{"formula": "PbZrO3", "sg": "Amm2", "xc": "r²SCAN", "cell volume per atom [Å³ per atom]": 14.7, "expt.": "volume 14.36 Å³/atom (diffraction)"}
{"formula": "Al3BN4", "sg": "P-43m", "xc": "SevenNet-0 (machine-learned potential)", "remark": "without LO-TO splitting", "maximum zone-center phonon frequency (no LO-TO splitting) [cm⁻¹]": 751}
{"formula": "CaZn2N2", "sg": "P-3m1", "xc": "r²SCAN", "cV(298 K) [J/g·K]": 0.522}
{"formula": "MnInBr2F", "sg": "P4/mmm", "xc": "r2SCAN+U+rVV10", "total magnetic moment per atom [μB per atom]": 0.00}
{"formula": "Ag2CuAlS4", "sg": "I-4", "xc": "r²SCAN", "ħω_p [eV]": 2.49, "r.m.s. Fermi speed [×10⁵ m/s]": 2.29, "ρ0 × λ [×10⁻¹⁶ Ω m²]": 21.1, "plasma frequency along the direction where it is lowest [eV]": 2.39, "maximum plasma frequency [eV]": 2.54, "ρλ product along the best axis [×10⁻¹⁶ Ω m²]": 19.6}
{"formula": "Th3C2O", "sg": "Immm", "case": "(001) surface", "xc": "r2SCAN+rVV10", "surface energy σ [J/m^2]": 1.56}
{"formula": "TaMnFe2OsGe", "sg": "Cmc21", "case": "(130) surface", "xc": "r2SCAN+rVV10", "surface energy σ [J/m^2]": 2.64}
{"formula": "Sc3RhSi3", "sg": "Pnma", "xc": "HSE06", "theoretical band-gap energy [eV]": 0.00}
{"formula": "Y4CNO2", "sg": "I4/mmm", "case": "neutral nitrogen on the carbon site, supercell of 32 atoms", "xc": "MS0", "electronic density of states near the Fermi level (within about 0.4 eV) [states/eV per atom]": 0.207}
{"formula": "WCl6", "sg": "R-3", "case": "+6.75% shear strain between [1-100] and [11-20]", "xc": "N12-SX", "theoretical min. direct gap [eV]": 2.924}
{"formula": "In3Te", "sg": "I4/mmm", "xc": "r2SCAN+rVV10", "nearest-neighbour spacing d(In–In) [angstrom]": 3.28, "distance between the nearest indium and tellurium atoms [angstrom]": 3.29}
{"formula": "Sm2Zr2O5SeS", "sg": "P4/nmm", "xc": "r²SCAN", "ρ [g/cm3]": 5.81, "decomposition energy (negative if stable) [meV per atom]": 8}